ordered Ga0.75Al1.25O3 (P-1, No. 2), treated as non-magnetic by r2SCANh => computed energy gap 6.28 eV
RuLuCsH6 (F-43m, No. 216) by HLE16 (remark: doubtful) => m_e* 2.17 m0
Cu11Ti16P16S8 (P-3m1, No. 164) by r2SCAN => density 4.69 g/cm³, signed distance to the hull of all other phases (positive above) 64 meV atom⁻¹, atomisation energy per atom 4.79 eV/atom, DOS at the Fermi level 0.38 per eV per atom
CoPt (Cmcm) by r2SCAN => unscreened intraband plasma energy 5.97 eV, minimum unscreened plasma energy over polarizations 5.07 eV, plasmonic figure of merit −ε′/ε″ at 633 nm 0.34, solar-weighted absorptance of an optically thick sample 32 %, T_lum (film thickness 10 nm) 15 %, width of the energy range where the principal components of Re ε differ in sign 0.00 eV
Tl3KRb4Cl8 (R-3m, No. 166) by r2SCAN+rVV10 shifted to the HSE06 gap => long-wavelength index of refraction 1.74, ε_inf 3.01, n(589 nm) 1.77, static electronic birefringence 0.004, birefringence at 589 nm 0.005, constringence 29
V7Si (I4/mmm), (100) surface, 8.4 Å film by PBEsol => γ_surf 2.65 J m⁻²
MgGe4S2 (P2/m, No. 10) by HSE06+D3 => average volume per atom 22.3 Å^3/atom
YSi (Cmcm, No. 63) by r2SCAN => nearest-neighbour spacing d(Si–Si) 2.46 Å, minimum Y–Si interatomic distance 2.95 Å
NaGa2VO6 (C2/c) by r2SCAN => splitting of the top two valence bands 0.00 eV
Ni2TaGa (Fm-3m), (211) surface, no spin by r2SCAN => γ_surf 2.27 J m⁻²
Mg5ZnSe3Te3 (P3m1) by r2SCAN => hole effective mass (harmonic mean over directions) 0.387 m0
Ti5Mn4Ag (P4/mmm) by r2SCAN => magnetic Curie temperature 622 K, T_MFA 982 K, Curie–Weiss temperature 970 K
PoO2 (100) (Fm-3m, No. 225) by r2SCAN (remark: perhaps lowered by a distortion) => γ_surf 0.67 J m⁻²
Sn2IF3 (100) (Cmcm, No. 63), outermost layer Sn2IF3, subsurface Sn2IF3, from the bulk band edges by HSE06 => surface IP 5.75 eV
Cu3Cr4Ti2Se12 (C2/c) by r2SCAN => minimum Cu–Se interatomic distance 2.36 Å, minimum Cr–Se interatomic distance 2.53 Å, minimum Ti–Se interatomic distance 2.55 Å
Ca2Fe2O5 (Pnma) by RPBE => average volume per atom 13.1 Å^3/atom [observed: volume = 12.46 Å³/atom (300 K, diffraction)]
Ag5Ba (10-10) (P6/mmm, No. 191), outermost layer BaAg, subsurface Ag by r2SCAN => work function 2.69 eV
BeHg2SSe2 (P3m1, No. 156) by PET-MAD-S 1.6 (machine-learned potential) => elastic tensor component C44 16.66 GPa, Poisson's ratio from the Hill-averaged bulk and shear moduli 0.387, polycrystalline longitudinal elastic wave velocity v_l 3.226 km s⁻¹, transverse sound velocity v_t of the polycrystalline aggregate 1.385 km s⁻¹, elastic Debye temperature θ_D 161.4 K
FrBiMnCl6 (P312) by r2SCAN+U+rVV10 => magnitude of the Cl quadrupole coupling constant 14.8 MHz, highest zero-field quadrupole resonance frequency of the Cl nuclei 8.28 MHz
Ta2WMoC4 (Pmm2) by WC => mean density of states in a window of roughly ±0.2 eV centred on E_F 0.540 states/eV per atom
Pt4NiSr2Si3 (P-4m2, No. 115) by r2SCAN => magnitude of the Ni quadrupole coupling constant 12.6 MHz, highest zero-field quadrupole resonance frequency of the Ni nuclei 6.61 MHz
Ga6(BO3)5F3 (P63/m) by r2SCAN => B/G 1.89, longitudinal wave velocity 7.54 km s⁻¹, transverse wave speed c_T 4.20 km s⁻¹, average sound velocity 4.67 km s⁻¹, Debye characteristic temperature 653 K, minimum phonon thermal conductivity 2.0 W m-1 K-1
NiCoSrSi2 (I-4m2, No. 119) by r2SCAN => net magnetic moment μ 0.00 Bohr magnetons per atom
PtSnS3Se (C2/m, No. 12) by PET-OMAD-S (machine-learned potential) => bulk modulus K 40 GPa